DFT results

Nb2PS10 in #18 was studied in r²SCAN+rVV10, where its vibrational entropy (50 K) equals 34 J/(mol K), its vibrational entropy (100 K) equals 96 J/(mol K), its vibrational entropy (200 K) equals 224 J/(mol K), its vibrational entropy (298 K) equals 325 J/(mol K), its vibrational entropy (600 K) equals 532 J/(mol K) and its vibrational entropy (1000 K) equals 693 J/(mol K).
HgInSbSe in R3m was studied in r2SCAN, where its lowest optical phonon at the zone centre (negative if imaginary) equals 21.70 cm⁻¹, its heat capacity at constant pressure at 300 K equals 97.88 J/(mol K) and its entropy at 298.15 K equals 190.48 J/(mol K).
Within r2SCAN, ZrCoRuSi2 in I-4m2 is found to have an energy above hull of 32 meV/atom, a cohesive energy of 5.98 eV/atom, a states at Fermi level of 0.41 per eV per atom, an unenhanced Sommerfeld coefficient of 4.85 mJ/(mol K²) and a density of 7.07 g/cm³.
Within r2SCAN, AlZn2La3 in #123 is found to have an energy above hull of 31 meV/atom, a cohesive energy of 3.40 eV/atom, a states at Fermi level of 0.95 per eV per atom, an unenhanced Sommerfeld coefficient of 13.38 mJ/(mol K²) and a density of 5.92 g/cm³.
BaGaSbF in P4/nmm was studied in r²SCAN+rVV10, where its energy above hull equals 59 meV/atom, its cohesive energy equals 4.17 eV/atom, its states at Fermi level equals 0.17 per eV per atom, its unenhanced Sommerfeld coefficient equals 1.56 mJ/(mol K²), its density equals 5.94 g/cm³ and its formation energy with spin-orbit coupling equals -1.939 eV/atom.
NiPt in P-1 was studied in r2SCAN, where its energy above hull equals 43 meV/atom, its cohesive energy equals 5.26 eV/atom, its states at Fermi level equals 0.89 per eV per atom, its unenhanced Sommerfeld coefficient equals 4.20 mJ/(mol K²), its density equals 15.9 g/cm³ and its formation energy with spin-orbit coupling equals -0.082 eV/atom. Measurements on NiPt (P4/mmm) find a formation enthalpy of -19 kJ/mol (298 K, calorimetry). Measurements on Pt0.5Ni0.5 (alloy, disordered fcc, Fm-3m) find a Sommerfeld coefficient of 12.81 mJ/(mol K²) (polycrystal, disordered, low-temperature specific heat).
Pu2US5 in #62 was studied in r2SCAN, where its energy above hull equals 0.0 meV/atom, its cohesive energy equals 5.39 eV/atom, its states at Fermi level equals 0.34 per eV per atom, its unenhanced Sommerfeld coefficient equals 6.40 mJ/(mol K²), its density equals 8.34 g/cm³ and its formation energy with spin-orbit coupling equals -2.033 eV/atom.
Within PBEsol+DMFT, beta-MoGe2 in I4/mmm is found to have an electronic heat capacity coefficient γ of 1.353 mJ/(mol K²).
ReSnNb2Se8 in #8 (ε_[010] = +2.25%, uniaxial) was studied in PBEsol+DMFT, where its electronic heat capacity coefficient γ equals 12.19 mJ/(mol K²).
Within PBEsol, B2PAs in #122 is found to have an entropy at 298.15 K of 51.76 J/(mol K).
MgCu4Sn in F-43m was studied in a learned potential, quasi-harmonic to first order, at constant pressure, without any electrons' part, on a structure that the potential relaxed and DFT didn't, where its heat capacity at constant pressure at 300 K by a learned potential equals 146.4 J/(mol K).
Within PET-OMAD-S (machine-learned potential), SnZrTe in #129 is found to have an entropy at 298.15 K of 114.21 J/(mol K).